DFT results

r2SCAN meta-GGA run on Be2VN3 (Cc, No. 9) finished: ΔEf = -1.07 eV atom⁻¹
r2SCAN+rVV10 run on RbBr3 (P21, No. 4) finished: ΔEf = -1.04 eV atom⁻¹ [experimental value: RbBr3 (Pnma): formation enthalpy -100 kcal/mol (298 K)]
rev-vdW-DF2 run on BiSI (P4/nmm) finished: ΔEf = -0.32 eV atom⁻¹ [experimental value: BiSI (Pnma): formation enthalpy -121.7 kJ/mol (powder, 298 K, EMF of concentration cells)]
r2SCAN meta-GGA run on Co6Ni16Si7 (I4/mmm, No. 139) finished: ΔEf = -0.28 eV atom⁻¹